First-principles data

åkermanite (dicalcium magnesium disilicate) by PBE+D3 -> elastic modulus C33 156 GPa, elastic modulus C44 25.9 GPa, elastic modulus C66 59.6 GPa; vs lab value: C33 = 151 GPa (295 K, piezoelectric resonance), C44 = 30 GPa (295 K, piezoelectric resonance), C66 = 54 GPa (295 K, piezoelectric resonance)
Ta2NbGeSi5 (space group C2) by DFT (PBEsol) -> intrinsic resistivity at 300 K 35 micro-ohm cm
Te4 Ti5 (space group I4/m) by r2SCAN meta-GGA -> N(E_F) 0.52 per eV per atom
C5H10Cl2CuN4 (space group P-1) by r2SCAN+rVV10 -> electron effective mass at 3° from [111] 30 mₑ